crystal  symmetry  system  lab value  theory  remark  result
Zn2MnCr3O8  P2/c  -  -  r2SCANh  -  calculated band gap 2.4 eV
manganese silicide Mn3Si2  I4/mmm  -  -  DFT-r2SCAN  -  density 5.21 g/cm³; cohesive energy 3.91 eV/atom; states at Fermi level 0.558 per eV per atom
GeSi3O8  C2  -0.75% biaxial strain in the (001) plane  -  SevenNet-0+D3(BJ) (machine-learned potential)  -  energy relative to the unstrained cell 0.311 meV/atom; mean in-plane stress, positive in tension -0.467 GPa
manganese fluoride Mn3F8  C2/m  -  -  r2SCAN+rVV10  -  density 3.74 g/cm³; energy above competing phases 98 meV/atom; cohesive energy 4.37 eV/atom
Fe-Co-Ni compound Fe2Co3Ni3  R-3m  -  -  EAM (force field)  -  shear modulus (Hill average) 36.93 GPa; Young's modulus (Hill average) 102.5 GPa; elastic constant C11 267.7 GPa; elastic constant C12 112.9 GPa; elastic constant C13 75.40 GPa; elastic constant C33 308.1 GPa
nickel niobium selenide NiNbSe2  Pmna  -  -  r2SCAN+rVV10  -  formation energy -0.7 eV per atom
Lu-Pt compound LuPt2  Imma  -  -  r2SCAN, for the best-conducting or the mean polarisation  -  energy of the lowest plasmon for the best-conducting or the mean polarisation 13.50 eV
C2PSc2  I4/mmm  -  -  DFT-PBEsol  -  volume 12 Å³ per atom
ordered Ga0.5Al0.5P  P3m1  P = 2 GPa  -  GFN1-xTB (tight binding)  -  volume 21 Å³ per atom
ClCuMg2O2  R-3m  -  -  the study of doping limits (r2SCAN, against HSE06's band edges)  -  p-type doping limit above the valence-band top -0.24 eV; n-type doping limit below the conduction-band bottom 1.76 eV
zinc manganese fluoride ZnMnF4  Pnc2  -  -  r2SCAN+U  -  density 4.49 g/cm³
rock-salt ScSb  Fm-3m  -  -  PET-OMAD-S (machine-learned potential)  -  longitudinal speed of sound in a polycrystal 4.534 km/s; transverse speed of sound in a polycrystal 2.533 km/s; elastic Debye temperature 289.4 K
aluminum gallium nitride Al2GaN3  I4/mmm  -  -  PET-OMAD-S (machine-learned potential)  without LO-TO splitting  highest zone-center phonon frequency 716 cm⁻¹
cubic AsB  -  P = 6 GPa  AsB (zinc blende, F-43m) at ambient pressure: smallest direct gap 4.12 eV (300 K, spectroscopic ellipsometry)  PBE+D3(BJ)  -  calculated smallest direct gap 3.352 eV
AgO  P6222  -  AgO (P21/c): density 7.5 g/cm³ (298 K)  DFT-r2SCAN  -  density 7.93 g/cm³; energy above competing phases 21 meV/atom; cohesive energy 2.99 eV/atom; states at Fermi level 0.46 per eV per atom
Cr-Fe-Ni compound CrFeNi2  P4/mmm  j: 0.65, double counting: fixed, kelvin: 600  -  PBEsol+DMFT at 600 K with J = 0.65 eV and a fixed double counting, paramagnetic  -  paramagnet's gap by DMFT 0.0 eV; mass enhancement by DMFT 2.3; electronic heat capacity coefficient γ by DMFT, per formula unit 37.6 mJ/(mol K²); paramagnet's largest lasting local moment along one axis by DMFT 1.5 μB; largest instantaneous local moment along one axis by DMFT 2.51 μB
tetragonal SeTl  -  -  -  G₀W₀@r2SCAN (with r2SCAN's spin-orbit coupling added)  -  calculated least direct gap by G0W0 with spin-orbit coupling 1.34 eV; calculated excess of the least direct gap over the band gap by G0W0 with spin-orbit coupling 0.42 eV
thiospinel CuS4V2  -  under biaxial strain of -1% in the (110) plane  unstrained CuS4V2 (spinel, Fd-3m): band gap 0 eV (a metal, no gap)  DFT-PBEsol  -  calculated band gap 0.0 eV
Sr-Mg-Al compound SrMg2Al2  I4/mmm  -  -  DFT-PBEsol  -  formation energy 0.0 eV per atom
Ti-Ga-Pb compound Ti6GaPb  P-6m2  -  -  DFT-PBE  -  lowest optical phonon at the zone centre (negative if imaginary) 92.37 cm⁻¹
P2S6Zn2  C2/m  -  -  DFT-HSE06  -  calculated least direct gap 3.50 eV
zincblende SZn  F-43m  -  -  DD-RSH-CAM with spin-orbit coupling  -  calculated excess of the least direct gap over the band gap by DD-RSH-CAM 0.00 eV
manganese chloride MnCl2  P4_2/mnm  -  -  r2SCAN+U  -  largest altermagnetic splitting 0.58 eV; mean altermagnetic splitting 0.114 eV; lead of the best altermagnetic order over the best other 13.6 meV per magnetic atom
K2NNbO2  Cmc2_1  -  -  r2SCAN+rVV10  -  formation energy -1.9 eV per atom